Simulation summary

rutile-type F2V / r2SCAN+U / largest sphere-integrated spin magnetisation: 2.28 μ_B / energy change from the most favourable altermagnetic order to the most favourable competing order: -4.4 meV per magnetic atom
MnO5PV (space group P-1) / r2SCAN+U / largest sphere-integrated spin magnetisation: 4.07 μ_B
Ba3InIr2O9 (space group P63/mmc) / r²SCAN / largest sphere-integrated spin magnetisation: 0.16 μ_B
Fe4O5 (space group Cmcm) / r2SCAN+U / largest sphere-integrated spin magnetisation: 3.96 μ_B / energy change from the most favourable altermagnetic order to the most favourable competing order: -1.6 meV per magnetic atom
Co3Se4 (space group C2/m) / r²SCAN / largest sphere-integrated spin magnetisation: 2.09 μ_B
BiNp2O9Tl3 (space group P-3m1) / r2SCAN+U / largest sphere-integrated spin magnetisation: 1.11 μ_B
EuTaO4 (space group P2/c) / r²SCAN / largest sphere-integrated spin magnetisation: 5.94 μ_B
Cu3O8P2 (space group R3) / r2SCAN+U / largest sphere-integrated spin magnetisation: 0.72 μ_B [expt.: Cu3O8P2 (P-1): ordered moment = 0.68 μB (for Cu)]
Cr6Mn2Ti (space group C2/m) / r²SCAN / largest sphere-integrated spin magnetisation: 3.07 μ_B
Ga2MnZn6 (space group C2/m) / r²SCAN / largest sphere-integrated spin magnetisation: 3.61 μ_B
CoGaPtSc (space group F-43m) / r²SCAN / largest sphere-integrated spin magnetisation: 1.59 μ_B
Cd2MnI6 (space group P-31m) / r2SCAN+U+rVV10 / largest sphere-integrated spin magnetisation: 4.63 μ_B
C3CrLa2W (space group Cm) / r²SCAN / largest sphere-integrated spin magnetisation: 1.62 μ_B
Ba2NpO6Sc (space group Fm-3m) / r2SCAN+U / largest sphere-integrated spin magnetisation: 1.82 μ_B
CrKO2 (space group P6_3/mmc) / r2SCAN+U / largest sphere-integrated spin magnetisation: 2.47 μ_B / energy change from the most favourable altermagnetic order to the most favourable competing order: -0.3 meV per magnetic atom
C5H9Br4FeN2 (space group P2_1) / r2SCAN+rVV10 / largest sphere-integrated spin magnetisation: 3.77 μ_B / mean spin splitting ⟨ΔEs⟩ of the filled bands (topmost 1 eV): 0.008 eV / mean spin splitting ⟨ΔEs⟩ of the empty bands (lowest 1 eV): 0.00 eV / energy change from the most favourable altermagnetic order to the most favourable competing order: -0.6 meV per magnetic atom
YFeO3 (space group P63cm) / r2SCAN+U / largest sphere-integrated spin magnetisation: 3.86 μ_B
CaIr(BO3)2 (space group R-3) / r²SCAN / largest sphere-integrated spin magnetisation: 0.48 μ_B
Ba2NpRb3S6 (space group C2/m) / r2SCAN+rVV10 / largest sphere-integrated spin magnetisation: 2.40 μ_B
Co2InMg2 (space group Immm) / r²SCAN / largest sphere-integrated spin magnetisation: 1.49 μ_B
Al3NbTi6 (space group P2_1/m) / r²SCAN / largest sphere-integrated spin magnetisation: 0.97 μ_B
FeFrSe2 (space group C2/c) / r2SCAN+rVV10 / largest sphere-integrated spin magnetisation: 3.37 μ_B
Ba2CrTaS6 (space group R-3m) / r²SCAN / largest sphere-integrated spin magnetisation: 2.62 μ_B
Ge6La2Mn6Sr (space group I4/mmm) / r²SCAN / largest sphere-integrated spin magnetisation: 3.74 μ_B / energy change from the most favourable altermagnetic order to the most favourable competing order: -4.1 meV per magnetic atom